Computed values

Measurements on Nd4InSbS9 (P43212) find a = 10.072, c = 27.829 Å (293 K, diffraction). With r2SCAN, we obtain for Nd4InSbS9 [P43212] a lattice parameter along the a axis of 10.209 Å and a unit-cell edge length c of 28.038 Å.